Crystal & Symmetry & Case & Theory & Remark & Result & measured \\
\hline
cubic RbAlO2 & Fd-3m & - & r²SCAN+rVV10 & - & V/N 16.0 Å3/atom & volume 15.47 Å³/atom (diffraction) \\
trigonal HgGaSCl & P3m1 & - & r²SCAN+rVV10 & - & density-of-states mass of conduction electrons 0.26 m0; NC (300 K) 3.4e+18 cm^-3; energy distance from the lowest conduction band to the next 2.27 eV; effective mass of a hole (m*h) 0.63 m0; mh* (DOS) 1.1 m0; effective density of states in the valence band at 300 K 2.8e+19 cm^-3 & - \\
tetragonal Mg8Ni & I4/mmm & - & r2SCAN meta-GGA & - & N_3d(EF) of Ni in states/(eV·Ni atom) 0.44 & - \\
monoclinic Rh2IrTe6 & C2/m & - & r2SCAN meta-GGA & - & color coordinate L* 77; a* coordinate in CIELAB color space 0.00; CIE 1976 b* coordinate -1; CIE 1976 a,b chroma 1 & - \\
CdI2-type TiTe2 & - & - & Meep, on r²SCAN+rVV10 & - & ER of the wire-grid polarizer (WGP) at 365 nm 28.1 dB; WGP transmittance at 365 nm 65 % & - \\
CuNiFeF6 & P42nm & - & r²SCAN+U & may be too low, without LO-TO splitting & upper limit of the phonon spectrum 526 cm⁻¹ & - \\
orthorhombic KMgCl3 & - & - & r²SCAN + spin-orbit coupling & - & valence-band spin-splitting energy 0.00 meV; valence-band spin-splitting strength αv 0.00 eV Å; conduction band spin-splitting energy 0.00 meV; spin-splitting coefficient αCB 0.00 eV Å & - \\
hexagonal RbBaSb & P63/mmc & - & r²SCAN+rVV10 shifted to the HSE06 gap & - & no(589 nm) 3.40; n (E ∥ c, λ = 589 nm) 3.36 & - \\
Zr2GeC MAX phase & - & - & r2SCAN meta-GGA & - & ωp 4.66 eV; RMS Fermi velocity 5.80 ×10⁵ m/s; ρ0 × λ 14.4 ×10⁻¹⁶ Ω m²; smallest principal plasma frequency 4.25 eV; maximum plasma frequency 4.85 eV; ρλ product along the best axis 14.0 ×10⁻¹⁶ Ω m² & - \\
orthorhombic MgMnGeTe3 & Pmn21 & - & HSE06 hybrid DFT & - & theoretical electronic band gap 0.60 eV & - \\
ErSi on Si(001), with segregated Zn & - & - & r2SCAN meta-GGA & - & interface energy per unit area 1.01 J/m2 & - \\
orthorhombic HfTi3N & Pmn21 & - & r2SCAN meta-GGA & - & V/N 15.6 Å3/atom & - \\
monoclinic Ag3ReBr2Cl6 & C2/m & - & r²SCAN+rVV10 & - & V/N 24.1 Å3/atom & - \\
monoclinic Gd5O4(TeO3)2I3 & C2/m & - & r²SCAN shifted to the HSE06 gap & - & RI (long-wavelength limit) 2.16; ε_inf 4.66; n(589 nm) 2.24; long-wavelength refractive-index anisotropy 0.078; birefringence at 589 nm 0.095; Vd 19 & - \\
hexagonal Ta2HfB6 & P6/mmm & - & SCAN & - & V/N 9.2 Å3/atom & - \\
trigonal Ga3PSb2 & P3m1 & +1.5% shear strain between [0001] and [11-20] & OFR2 & - & density of states N(E) averaged over approximately EF ± 0.2 eV 0.041 states/eV per atom & - \\